First-principles data

DFT (PBE) gives indium monophosphide (InP) a volume of 26.4 Å³ per atom. Measurements on it find a volume of 25.03 Å³/atom (diffraction).
PBEsol+DMFT at 600 K with U = 4.6 eV, paramagnetic gives cesium trichlorovanadate(II) (CsVCl3) in P63/mmc, #194 (u: 4.6, double counting: following, kelvin: 600) a paramagnet's gap by DMFT of 2.4 eV, a paramagnet's largest lasting local moment along one axis by DMFT of 2.9 μB and a largest instantaneous local moment along one axis by DMFT of 3.01 μB.
r2SCAN meta-GGA gives BaB2S4 in I422 a density of 3.16 g/cm³, an energy above competing phases of 31 meV/atom and a cohesive energy of 4.87 eV/atom.
r2SCAN meta-GGA gives ZrV2H6 in I4/mmm, #139 a largest atomic moment of 1.31 μB, a magnetisation of 0.00 T, a size of the spin polarisation at Fermi level of 0.0 % and a lead of parallel spins over the best other order of -150 meV per magnetic atom.